DFT results

Within r2SCAN+D4, Cs3Nb2AsSe11 [Cc, monoclinic] is found to have a mean atomic volume of 32.0 Å^3/atom. As measured, it has a volume of 31.08 Å³/atom (diffraction). Within r2SCAN, CaYP7O20 [C2/c, monoclinic] is found to have an average Bader volume per Ca atom of 12.0 Å³, an average Bader volume per Y atom of 12.6 Å³, an average Bader volume per P atom of 2.9 Å³ and an average Bader volume per O atom of 18.0 Å³.